Computed values

[PBEsol] L12 CrNi3, -2% uniaxial deformation along [001] (remark: without LO-TO splitting): highest phonon wavenumber at q = 0 (without LO–TO splitting) = 295 cm^-1
[MEAM (force field)] Mn2FeCo4Ni5 in Pmm2 (remark: without LO-TO splitting): highest phonon wavenumber at q = 0 (without LO–TO splitting) = 298 cm^-1
[CHGNet 0.3.0+D3(BJ) (machine-learned potential)] black orthorhombic caesium lead iodide (remark: without LO-TO splitting): highest phonon wavenumber at q = 0 (without LO–TO splitting) = 91 cm^-1
[r2SCAN] ruthenium monoboride in P-6m2, +2.4% equibiaxial strain in (11-20) (remark: without LO-TO splitting): highest phonon wavenumber at q = 0 (without LO–TO splitting) = 510 cm^-1
[PBEsol] ordered Zr0.5Ti0.5Fe in P4/mmm (remark: without LO-TO splitting): highest phonon wavenumber at q = 0 (without LO–TO splitting) = 340 cm^-1
[HISS] trimanganese silicide in Pm-3n, same cell size and shape as Mo3Si (remark: doubtful; without LO-TO splitting): highest phonon wavenumber at q = 0 (without LO–TO splitting) = 425 cm^-1
[r2SCAN] FeCoP in Pnma (remark: without LO-TO splitting): highest phonon wavenumber at q = 0 (without LO–TO splitting) = 480 cm^-1
[PBEsol] cobalt distannide in Fm-3m, +1% equibiaxial strain in (001) (remark: without LO-TO splitting): highest phonon wavenumber at q = 0 (without LO–TO splitting) = 179 cm^-1
[PET-MAD-S 1.6 (machine-learned potential)] KLaIn2I5Cl in P1 (remark: without LO-TO splitting): highest phonon wavenumber at q = 0 (without LO–TO splitting) = 210 cm^-1
[LDA] Kr in P63/mmc (remark: without LO-TO splitting): highest phonon wavenumber at q = 0 (without LO–TO splitting) = 68 cm^-1
[r2SCAN] SmAg2In in Fm-3m (remark: without LO-TO splitting): highest phonon wavenumber at q = 0 (without LO–TO splitting) = 134 cm^-1
[r2SCAN] Rb3ScBr6 in R-3 (remark: without LO-TO splitting): highest phonon wavenumber at q = 0 (without LO–TO splitting) = 231 cm^-1
[PBEsol] SbGeSi6 in R3 (remark: without LO-TO splitting): highest phonon wavenumber at q = 0 (without LO–TO splitting) = 457 cm^-1
[r2SCAN] rynersonite (calcium metatantalate) (remark: without LO-TO splitting): highest phonon wavenumber at q = 0 (without LO–TO splitting) = 906 cm^-1
[r2SCAN+rVV10] hexagonal GeSb4Te7 in P-3m1, +2.4% uniaxial strain along [1-100], other dimensions held (remark: without LO-TO splitting): highest phonon wavenumber at q = 0 (without LO–TO splitting) = 170 cm^-1
[SevenNet-l3i5 (machine-learned potential)] Ti4Fe5Al in P4/mmm (remark: without LO-TO splitting): highest phonon wavenumber at q = 0 (without LO–TO splitting) = 323 cm^-1
[r2SCAN] yttrium titanium tantalate in P-31c (remark: has imaginary modes; without LO-TO splitting): highest phonon wavenumber at q = 0 (without LO–TO splitting) = 759 cm^-1
[PBEsol] ZrAlZn in I4mm (remark: without LO-TO splitting): highest phonon wavenumber at q = 0 (without LO–TO splitting) = 271 cm^-1
[r2SCAN] Ba4MgGe2N6 in Fddd (remark: without LO-TO splitting): highest phonon wavenumber at q = 0 (without LO–TO splitting) = 748 cm^-1
[r2SCAN] ordered CdSe0.75Te0.25 in R3m (remark: without LO-TO splitting): highest phonon wavenumber at q = 0 (without LO–TO splitting) = 194 cm^-1
[HSE06] BaLaNO in R3m, +1% equibiaxial strain in (10-10) (remark: without LO-TO splitting): highest phonon wavenumber at q = 0 (without LO–TO splitting) = 458 cm^-1
[PET-MAD-S 1.6 (machine-learned potential)] BaWF6 in P312 (remark: without LO-TO splitting): highest phonon wavenumber at q = 0 (without LO–TO splitting) = 638 cm^-1
[r2SCAN] KAgC2 in P4/mmm, -1.5% equibiaxial strain in (110) (remark: without LO-TO splitting): highest phonon wavenumber at q = 0 (without LO–TO splitting) = 2057 cm^-1; vs experiment: unstrained KAgC2 (P4/mmm): highest zone-centre phonon 1963 cm⁻¹ (Raman)
[PET-OMat-S (machine-learned potential)] Nb2Ni in I4/mcm (remark: without LO-TO splitting): highest phonon wavenumber at q = 0 (without LO–TO splitting) = 319 cm^-1